Computed values

CsAlC2S3O3 in P1 was studied in DFT-r2SCAN, where its atomic volume equals 18.6 A^3/atom.
Na2CrCl4 in P21/c was studied in r2SCAN+U, where its atomic volume equals 22.5 A^3/atom. Measurements on it find a volume of 22.69 Å³/atom (diffraction).